Simulation summary

1. Fm-3m TaC(100) on R-3m CdCN2(11-20): r²SCAN+rVV10 (remark: this method failed a lab check: work of separation) work of separation 1.10 J/m²
2. Mg$_{2}$MnTa$_{2}$O$_{8}$ (C2/c, monoclinic): r²SCAN+U energy above hull 9 meV/atom, density 6.64 g/cm³, formation energy with spin-orbit coupling -3.025 eV/atom
3. Mg$_{9}$InSn$_{2}$ (P4/mmm, tetragonal): r²SCAN permittivity at 633 nm (ε1) -24, permittivity at 633 nm (ε2) 40
4. orthorhombic perovskite KNbO$_{3}$: vdW-DF3-opt2 volume 13.0 Å³/atom [experiment: volume 12.94 Å³/atom (diffraction)]
5. Sc6Ru5As (Immm): r²SCAN states at the Fermi level per eV per atom of its element (Sc 3d) 0.24, states at the Fermi level per eV per atom of its element (Ru 4d) 0.24, states at the Fermi level per eV per atom of its element (As 4s) 0.013, states at the Fermi level per eV per atom of its element (As 4p) 0.22
6. elpasolite-type Cs$_{2}$NaAlF$_{6}$, ε$_{biax}$ = -1% in the (001) plane: PBEsol lowest optical phonon at the zone centre (negative if imaginary) 81.42 cm⁻¹
7. Na$_{2}$PbCl$_{6}$ (R-3, rhombohedral): HSE06 calculated least direct gap 2.91 eV, calculated band gap with spin-orbit coupling 2.93 eV, calculated least direct gap with spin-orbit coupling 2.93 eV
8. C$_{5}$H$_{9}$LuN$_{2}$O$_{8}$ (C222$_{1}$, orthorhombic): r²SCAN+rVV10 calculated band gap 5.01 eV
9. Ta$_{2}$Co (I4/mcm, tetragonal), substitutional gold impurity at the cobalt site, 1 of 8 replaced: PBEsol density of states within about 0.4 eV of the Fermi level 0.895 states/eV per atom
10. NiCuGaAl (F-43m, cubic): r²SCAN bulk modulus 157 GPa
11. Ag$_{3}$LaGa$_{2}$O$_{6}$ (C2/m, monoclinic), uniaxial ε_[100] = +2%, ε$_{⊥}$ = 0: PBEsol energy relative to the unstrained cell 2.972 meV/atom, uniaxial stress, positive in tension 3.387 GPa
12. ullmannite-type IrSbS, 300 K: r²SCAN cubic forces at classical thermal displacements percent of harmonic 11, four phonon percent of heat carrying phonons scattering 3, tunnelling percent of conductivity 0.00
13. Hg$_{6}$Si$_{2}$O$_{7}$ (C2/m, monoclinic), substitutional chlorine impurity at the oxygen site, Wyckoff position 8j (0.19, 0.18, 0.26), chemical potentials set by the decomposition products: r²SCAN with HSE06 band edges formation energy with Fermi level in mid gap 2.37 eV
14. Cu$_{4}$Au$_{4}$Ge (I4/mmm, tetragonal): r²SCAN nearest neighbours (Cu–Cu) 2.52 Å, nearest neighbours (Au–Au) 2.72 Å, nearest neighbours (Au–Ge) 2.74 Å
15. CaYPt$_{4}$Si$_{4}$ (P4mm, tetragonal): r²SCAN electrons per atom (filled shells, Y 4d) 2.2, band centre from the Fermi level (filled shells, Y 4d) -2.98 eV, electrons per atom (filled shells, Pt 5d) 9.0, band centre from the Fermi level (filled shells, Pt 5d) -4.54 eV, electrons per atom (filled shells, Si 3p) 3.0, band centre from the Fermi level (filled shells, Si 3p) -4.27 eV
16. Lu(SH)S (Cmc2$_{1}$, orthorhombic): the study of doping limits (r²SCAN+rVV10, against HSE06's band edges) n-type doping limit below the conduction-band bottom 0.88 eV, p-type doping limit above the valence-band top 0.39 eV